Simulation summary

Q: What does HSE06 give for Cs2TlCl3 in Immm?
A: The volume is 40 Å³/atom.

Task: estimate the r2SCAN result for Sc6PAs5 in C2/m.
Answer: volume 20 Å³/atom

Q: What does HSE06 give for Zn2OSe in I-42d?
A: The volume is 17 Å³/atom.

Q: What does MACE-MPA-0+D3(BJ) (machine-learned potential) give for Gd2O3 in P6_3/mmc?
A: The volume is 16 Å³/atom.
When Gd2O3 (Ia-3) is measured, the volume is 15.70 Å³/atom (diffraction).

Q: What does r2SCAN+rVV10 give for Ru5Pt in P-6m2?
A: The volume is 14 Å³/atom.

Task: estimate the r2SCAN+rVV10 result for MnFeSe2I in P2.
Answer: volume 26 Å³/atom

Task: estimate the r2SCAN result for taaffeite (Mg3BeAl8O16).
Answer: volume 9 Å³/atom
Measurements on it find a volume of 9.17 Å³/atom (diffraction).

Task: estimate the r2SCAN+rVV10 result for C12H6N2S3 in P-1.
Answer: volume 12 Å³/atom
Measurements on it find a volume of 12.46 Å³/atom (150 K, diffraction).

Task: estimate the r2SCAN+rVV10 result for RbZnSnCl5 in C2/c.
Answer: volume 30 Å³/atom

Task: estimate the rVV10 result for Zr3Se4TeS in Cm.
Answer: volume 27 Å³/atom

Task: estimate the r2SCAN result for Zn3Ge5Re4O6N10 in Cm.
Answer: volume 10 Å³/atom

Q: What does PET-OMat-S (machine-learned potential) give for Y5O7 in C2/m (+4.5% [010] uniaxial strain)?
A: The volume is 14 Å³/atom.

Task: estimate the PET-OMAD-S (machine-learned potential) result for Cu2PdZn4 in I4/mmm.
Answer: volume 14 Å³/atom

Task: estimate the r2SCAN result for Ca2PtO4 in Cmmm.
Answer: volume 15 Å³/atom

Q: What does PBEsol give for Li9BiSb2 in Immm?
A: The volume is 17 Å³/atom.

Task: estimate the PBEsol result for RhGe in Pnma.
Answer: volume 15 Å³/atom
As measured, it has a volume of 15.01 Å³/atom (diffraction).

Task: estimate the r2SCAN+rVV10 result for MoP2O8 in P2_12_12.
Answer: volume 12 Å³/atom

Task: estimate the r2SCAN result for K5VO4F2 in Amm2.
Answer: volume 19 Å³/atom

Task: estimate the r2SCAN result for La3Ni4Ga7 in C2/m.
Answer: volume 18 Å³/atom

Task: estimate the r2SCAN result for a random alloy of Sc2Ge1.5Si0.5O7 in C2/m.
Answer: volume 12 Å³/atom

Q: What does r2SCAN+rVV10 give for InPbCrF6 in P3?
A: The volume is 15 Å³/atom.

Q: What does r2SCAN give for Sc2NS in R-3m?
A: The volume is 14 Å³/atom.

Task: estimate the r2SCAN result for Ti5Bi in Cmmm.
Answer: volume 19 Å³/atom

Q: What does r2SCAN give for Sr2CuGe2 in C2/m?
A: The volume is 25 Å³/atom.